DFT results

Q: What does r2SCAN give for Hf1 Mg1 N1 Zr2 [No. 123]?
A: The E_above_hull is 65 meV atom⁻¹, the E_coh per atom is 5.62 eV per atom, the density of states at the Fermi level is 0.54 per eV per atom, the γ_band is 6.40 mJ/(mol K²), the calculated density is 7.28 g/cc and the E_form (SOC) is -0.774 eV per atom.

Task: estimate the r2SCAN result for Co3 Mn2 Ta1 [No. 65].
Answer: E_above_hull 8 meV atom⁻¹, E_coh per atom 5.01 eV per atom, density of states at the Fermi level 0.32 per eV per atom, γ_band 4.50 mJ/(mol K²), calculated density 10.17 g/cc and E_form (SOC) -0.249 eV per atom

Q: What does r2SCAN+rVV10 give for Se4 Sn1 Zr1 [No. 31]?
A: The E_above_hull is 65 meV atom⁻¹, the E_coh per atom is 4.32 eV per atom, the density of states at the Fermi level is 0.16 per eV per atom, the γ_band is 2.22 mJ/(mol K²), the calculated density is 5.52 g/cc and the E_form (SOC) is -0.940 eV per atom.

Task: estimate the r2SCAN result for Ge1 Rh5 Sn1 [No. 123].
Answer: E_above_hull 94 meV atom⁻¹, E_coh per atom 5.18 eV per atom, density of states at the Fermi level 0.78 per eV per atom, γ_band 12.81 mJ/(mol K²), calculated density 10.94 g/cc and E_form (SOC) -0.269 eV per atom

Task: estimate the r2SCAN result for Ba1 Nd2 O5 Pd1 [No. 127].
Answer: vibrational contribution to the entropy at 50 K 21.6 J/(mol K), vibrational contribution to the entropy at 100 K 72.0 J/(mol K), vibrational contribution to the entropy at 200 K 164.7 J/(mol K), vibrational contribution to the entropy at 298 K 235.8 J/(mol K), vibrational contribution to the entropy at 600 K 378.0 J/(mol K) and vibrational contribution to the entropy at 1000 K 489.6 J/(mol K)

Task: estimate the r2SCAN result for B2 O6 Sr1 Zr1 [No. 148].
Answer: vibrational contribution to the entropy at 50 K 13 J/(mol K), vibrational contribution to the entropy at 100 K 47 J/(mol K), vibrational contribution to the entropy at 200 K 116 J/(mol K), vibrational contribution to the entropy at 298 K 174 J/(mol K), vibrational contribution to the entropy at 600 K 306 J/(mol K) and vibrational contribution to the entropy at 1000 K 421 J/(mol K)

Task: estimate the r2SCAN+rVV10 result for Bi2OSe2 [P4/nmm].
Answer: molar heat capacity at constant volume at 50 K 56.0 J/(mol K), molar heat capacity at constant volume at 100 K 88.0 J/(mol K), molar heat capacity at constant volume at 200 K 110.5 J/(mol K), molar heat capacity at constant volume at 298 K 117.5 J/(mol K), molar heat capacity at constant volume at 600 K 123.0 J/(mol K) and molar heat capacity at constant volume at 1000 K 124.0 J/(mol K)

Q: What does r2SCAN give for Ta5Nb4Rh2 [C2/m]?
A: The E_above_hull is 46 meV atom⁻¹, the E_coh per atom is 7.17 eV per atom, the density of states at the Fermi level is 0.56 per eV per atom, the γ_band is 14.4 mJ/(mol K²), the calculated density is 13.02 g/cc and the E_form (SOC) is -0.225 eV per atom.

Task: estimate the r2SCAN+DMFT at 600 K with a fixed double counting result for Co1 Ge2 Hf1 [No. 55] (double counting: fixed, bands: r2scan, kelvin: 600).
Answer: magnetic-ion character at the poorer band edge in DMFT, set to 0 if gapless or if a wide band determines the gap 0.00 % and electronic heat capacity coefficient by DMFT 8.96 mJ/(mol K²)

Q: What does r2SCAN give for N2 Sr1 [No. 139]?
A: The lowest zone-center optical phonon frequency (negative if imaginary) is 247.7 cm⁻¹, the orientation-averaged linear thermal expansion coefficient αL(300 K) is 16.26 ppm/K, the α⊥c(300 K) is 19.65 ppm/K, the αc at 300 K is 9.483 ppm/K, the Grüneisen parameter at 300 K is 1.658 and the Cp at 300 K is 62.22 J/(mol K).

Task: estimate the r2SCAN+rVV10 result for shcherbinaite (V2O5).
Answer: molar heat capacity at constant volume at 50 K 17.5 J/(mol K), molar heat capacity at constant volume at 100 K 49.7 J/(mol K), molar heat capacity at constant volume at 200 K 97.3 J/(mol K), molar heat capacity at constant volume at 298 K 123.9 J/(mol K), molar heat capacity at constant volume at 600 K 156.1 J/(mol K) and molar heat capacity at constant volume at 1000 K 167.3 J/(mol K)
Experiment gives it a heat capacity of 127.7 J/(mol K) (298.15 K, evaluated compilation).

Q: What does r2SCAN give for Co-alloyed AuSn4 (Co site fraction 2/4 on the Au sublattice)?
A: The relative formation volume ΔVf/V_elements is -4.66 %, the formation energy relative to the pure elements is -0.0522 eV/atom and the energy above competing phases is 0.0016 eV/atom.

Task: estimate the r2SCAN result for Pd4As [P-421c].
Answer: E_above_hull 11 meV atom⁻¹, E_coh per atom 4.15 eV per atom, density of states at the Fermi level 0.51 per eV per atom, γ_band 6.00 mJ/(mol K²) and calculated density 10.74 g/cc

Q: What does r2SCAN give for Au3 La2 Pd1 Sn2 [No. 156]?
A: The E_above_hull is 51 meV atom⁻¹, the E_coh per atom is 4.38 eV per atom, the density of states at the Fermi level is 0.64 per eV per atom, the γ_band is 12.08 mJ/(mol K²), the calculated density is 10.66 g/cc and the E_form (SOC) is -0.797 eV per atom.

Task: estimate the r2SCAN result for YIrPdSi2 [I-4m2].
Answer: E_above_hull 59 meV atom⁻¹, E_coh per atom 5.95 eV per atom, density of states at the Fermi level 0.47 per eV per atom, γ_band 5.55 mJ/(mol K²), calculated density 8.87 g/cc and E_form (SOC) -1.010 eV per atom

Task: estimate the r2SCAN+rVV10 result for 1T-SiTe2.
Answer: molar heat capacity at constant volume at 50 K 30.0 J/(mol K), molar heat capacity at constant volume at 100 K 52.2 J/(mol K), molar heat capacity at constant volume at 200 K 66.9 J/(mol K), molar heat capacity at constant volume at 298 K 71.1 J/(mol K), molar heat capacity at constant volume at 600 K 73.8 J/(mol K) and molar heat capacity at constant volume at 1000 K 74.4 J/(mol K)